Calculated properties

Calculations on a two-dimensional structure of r-BN (3 layers) with rev-vdW-DF2 yield an energy of cleavage of 0.4 J/m2.
Calculations on hexagonal WC (P-6m2) (at 5 GPa) with PET-OMat-S (machine-learned potential) yield a wavenumber of the lowest-lying optical phonon at the Brillouin zone centre (negative if imaginary) of 582.9 cm-1.
Calculations on PdLi2Ge (F-43m) (wavelength: 633, thickness: 10) with PBEsol, from the optical spectrum yield a plasma frequency of the conduction electrons of 7.36 eV.
Calculations on chalcopyrite MnGeP2 with HSE06+D3 yield a theoretical direct gap Eg^dir of 2.33 eV and a mass density of 3.89 g/cm^3.
With HSE06 hybrid DFT, we obtain for Mg2VN3 (Cmc21) a theoretical band gap of 3.1 eV.
With HSE06@PBE, we obtain for In2SeS (P-6m2) a theoretical band gap of 1.2 eV.
Calculations on Si5C3Ge2 (R3m) (at 10 GPa) with DFT (PBE) (remark: doubtful: the k-mesh, or the interpolation on it, may be too coarse) yield a DOS within ~0.2 eV of EF of 0.195 states/eV per atom.
With r2SCAN meta-GGA, we obtain for K (Im-3m) a volume of 77 Å³ per atom. Experimentally, K (Im-3m) has a volume of 72.23 Å³/atom (78 K, diffraction).
Calculations on ZrK2F6 (C2/c) with r2SCAN meta-GGA yield a theoretical band gap of 6.4 eV.
Calculations on otavite (CdCO3) (R-3c) with DFT (PBEsol) yield a Debye temperature (elastic) of 393.2 K.
With DFT (PBEsol), we obtain for rock-salt NaF (Fm-3m) a volume of 12 Å³ per atom. Experimentally, it has a volume of 12.44 Å³/atom (303 K, diffraction).
With LDA (VWN), we obtain for Al4RhNi3 (Im-3m) a theoretical band gap of 0.0 eV.
Calculations on Ni5O6 (C2/m) with HSE06 hybrid DFT yield a HSE06 band gap of 1.60 eV.
Calculations on Co2P (Fm-3m) (on the lattice of Ir2P) with r2SCAN meta-GGA yield a net magnetic moment μ of 0.0 μB/atom.
Calculations on Mg3Cr2O6 (C2/m) with r2SCAN+U yield a mass density of 4.23 g/cm^3 and a decomposition energy (negative if stable) of 82 meV atom⁻¹.
With GFN1-xTB (tight binding), we obtain for SnGe (P3m1) (-1% biaxial strain in the (0001) plane) a volume of 28 Å³ per atom.